| compound | symmetry | theory | result | measured |
|---|---|---|---|---|
| Cu (copper) | #225 | r²SCAN | electron-phonon coupling strength 0.13; SC transition temperature (Tc) 0.00 K; anisotropic T_c 0.00 K; electronic specific heat coefficient γ including electron-phonon enhancement 0.76 mJ/(K² mol of formula units); sum of the spin-up and spin-down DOS at the Fermi energy 0.29 per eV per atom; plasma frequency ω_p 9.3 eV | electron–phonon coupling constant = 0.08 (femtosecond pump-probe reflectivity), Sommerfeld coefficient = 0.7 mJ/(mol K²) (approximate), plasma energy = 8.7 eV (Drude fit with constant interband permittivity) |
| SrCo2Al9 | #191 | r²SCAN | electron-phonon coupling strength 0.12; share of the total EPC constant due to the three lowest-frequency phonon branches 17 %; SC transition temperature (Tc) 0.00 K; anisotropic T_c 0.00 K; electronic specific heat coefficient γ including electron-phonon enhancement 4.1 mJ/(K² mol of formula units); sum of the spin-up and spin-down DOS at the Fermi energy 0.13 per eV per atom | Sommerfeld coefficient = 4.99 mJ/(mol K²) (at low temperatures, from the heat capacity, on single crystals) |